r²SCAN run on orthorhombic BiHf8Zr7O32 (Cmm2) finished: formation energy = -3.6 eV per atom
optPBE-vdW run on tetragonal SrCu2Se4 (I41/a), +3.6% biaxial strain parallel to (001), zero out-of-plane strain finished: energy relative to the unstrained cell = 15.52 meV/atom, mean in-plane stress, positive in tension = 2.518 GPa
HSE run on monoclinic Ca3B2S6 (C2/c) finished: calculated least direct gap = 3.20 eV, calculated band gap with spin-orbit coupling = 3.18 eV
r²SCAN run on Y8As3NSe4 (R-3m) finished: states at the Fermi level per eV per atom of its element (Y 4d) = 0.58, states at the Fermi level per eV per atom of its element (As 4s) = 0.004, states at the Fermi level per eV per atom of its element (As 4p) = 0.073, states at the Fermi level per eV per atom of its element (N 2p) = 0.047, states at the Fermi level per eV per atom of its element (Se 4p) = 0.074
r²SCAN run on monoclinic Ag2MgPdF6 (C2/m) finished: distance to the next valence band = 0.30 eV
r²SCAN run on orthorhombic BaAg2SiO4 (I222) finished: electron effective mass = 0.38 electron masses
HSE06+D3(BJ) run on 4H-GaSe, ε_[11-20] = +2%, uniaxial finished: calculated band gap = 1.7 eV; vs lab value: GaSe (P63mc): band gap 2.3 eV (film, 3 layers, 77 K, scanning tunnelling spectroscopy)
GGA-PBEsol run on orthorhombic ScGa3Al2N6 (C222) finished: static dielectric constant = 10
r²SCAN run on orthorhombic Ca6AgSi2 (Immm) finished: magnetisation = 0.019 T, spin polarisation at Fermi level = 48 %
r2SCAN+rVV10 run on orthorhombic KCdCl3 (Pnma), for T = 300 K finished: median speed (heat carriers along the worst direction) = 1.3 km/s, median lifetime (heat carriers along the worst direction) = 7.3 ps
r²SCAN run on bixbyite Sc2O3, Va_Sc-mediated Ge_Sc diffusion, q = -2 finished: migration barrier (in all three dimensions) = 2.31 eV, top of the highest hop in which the guest moves = 2.28 eV
rev-vdW-DF2 run on monoclinic In2Se5 (Cc), -3% axial strain along [100] at fixed cross-section finished: hole mass (harmonic mean over directions) = 0.934 m_e, energy relative to the unstrained cell = 4.381 meV/atom, uniaxial stress, positive in tension = -1.710 GPa
r2SCAN + spin-orbit coupling run on monoclinic BaIr4S8 (C2/m) (remark: The undoped crystal's own electrons and holes change the coefficient by 10 μV/K or more up to 10¹⁹ per cm³ at 900 K, and the second set's often at heavier doping and lower temperature too. Those values hang on the gap, and on giving electrons and holes the same relaxation time. r2SCAN usually makes a gap too narrow. HSE06 gives these bands a gap of 1.61 eV) finished: undoped Seebeck coefficient with scattering by density of states (600 K) = -305 μV/K, undoped Seebeck coefficient with scattering by density of states (900 K) = -189 μV/K
HSE06 + spin-orbit coupling run on MgGeP2 (P-4m2), holes finished: Seebeck coefficient at 600 K (doping 1e+18 per cm³) = 724 μV/K, Seebeck coefficient at 600 K (doping 1e+19 per cm³) = 526 μV/K, Seebeck coefficient at 600 K (doping 1e+20 per cm³) = 330 μV/K, Seebeck coefficient at 600 K (doping 1e+21 per cm³) = 151 μV/K
GGA-PBEsol run on rhombohedral Ta2ZnC (R-3m) finished: volume = 14 Å³ per atom
r²SCAN run on tetragonal FeRhSn4 (I422) finished: mean Bader basin volume (Fe) = 13.6 Å³, mean Bader basin volume (Rh) = 18.9 Å³, mean Bader basin volume (Sn) = 21.4 Å³
TM run on marcasite-type RuN2 finished: formation energy = 0.3 eV per atom
PBE0 run on hexagonal BN, nitrogen-on-boron antisite defect (NB) (remark: N_B(+2) may not be converged) finished: transition level above valence band (+2/+1) = 0.58 eV
r2SCAN shifted to the HSE06 gap run on monoclinic Sr3CuRhO6 (C2/c) finished: refractive index at long wavelengths = 2.40, electronic permittivity = 5.76, birefringence at long wavelengths = 0.523, birefringence at 589 nm = 1.231, onset of direct absorption at 1 per μm = 1.65 eV, calculated onset above band gap = 0.13 eV
SG4 run on orthorhombic SnGeSSe (Pmmn) (remark: doubtful: it includes the strain energy of another functional's geometry) finished: formation energy = -0.3 eV per atom
r²SCAN run on monoclinic Ni3Cu2Zn2 (C2/m) finished: resistivity times mean free path along worst axis = 9.20 ×10⁻¹⁶ Ω m²
SevenNet-l3i5 (machine-learned potential) run on monoclinic Na2BaSrB2O6 (Cm) finished: volume = 13 Å³ per atom
r²SCAN run on trigonal KAgTeF6 (P3) finished: field gradient Vzz (K) = -0.63 ×10²¹ V/m², field gradient's asymmetry (K) = 0.00, quadrupole coupling size (K) = 0.923 MHz, highest NQR line (K) = 0.461 MHz, field gradient Vzz (Ag) = 11.7 ×10²¹ V/m², field gradient's asymmetry (Ag) = 0.00
GGA-PBEsol run on orthorhombic Nd2Ni7P4 (Pmn21) finished: resistivity at 300 K (a) = 74 μΩ cm, resistivity at 300 K (b) = 140 μΩ cm, resistivity at 300 K (c) = 86 μΩ cm
r²SCAN run on orthorhombic BaTm2ZnO5 (Pnma) finished: field gradient Vzz (Ba) = 11.2 ×10²¹ V/m², field gradient's asymmetry (Ba) = 0.22, quadrupole coupling size (Ba) = 64.2 MHz, highest NQR line (Ba) = 32.3 MHz, field gradient Vzz (Zn) = 4.99 ×10²¹ V/m², field gradient's asymmetry (Zn) = 0.10
HSE06 + spin-orbit coupling run on orthorhombic TiPdGe (Pnma), electrons as charge carriers finished: Seebeck coefficient at 600 K (doping 1e+18 per cm³) = 11 μV/K, Seebeck coefficient at 600 K (doping 1e+19 per cm³) = 9 μV/K, Seebeck coefficient at 600 K (doping 1e+20 per cm³) = -16 μV/K, Seebeck coefficient at 600 K (doping 1e+21 per cm³) = -53 μV/K
GGA-PBEsol run on monoclinic BiGaSe3(001) (P21/m), t_film = 20.0 Å finished: surface energy = 0.4 J/m²
r²SCAN run on CaYAuZn (P4mm) finished: elastic constant (C11) = 88.7 GPa, elastic constant (C12) = 42.1 GPa, elastic constant (C13) = 37.5 GPa, elastic constant (C33) = 89.4 GPa, elastic constant (C44) = 31.8 GPa, elastic constant (C66) = 36.5 GPa
r²SCAN run on orthorhombic TaRhSi (Pnma) finished: calculated band gap = 0.0 eV
HSE run on monoclinic Cs2Ca3Br8 (C2/m) finished: calculated least direct gap = 5.76 eV, calculated band gap with spin-orbit coupling = 5.62 eV
r2SCAN shifted to the HSE06 gap run on Gd3OsO7 (Amm2) finished: calculated onset above band gap = 0.31 eV, onset of direct absorption at 10 per μm = 2.92 eV, direct absorption at 589 nm = 0.00 per μm, efficiency of an ideal solar cell 0.5 μm thick by direct absorption = 8.5 %
r2SCAN with HSE06 band edges run on monoclinic YAl7N8 (Cm), substitutional silicon on the aluminum site (SiAl), 4b (0.25, 0.26, 0.51) (remark: further charges may be stable) finished: unpaired electrons (charge +1) = 0.00, unpaired electrons (charge 0) = 1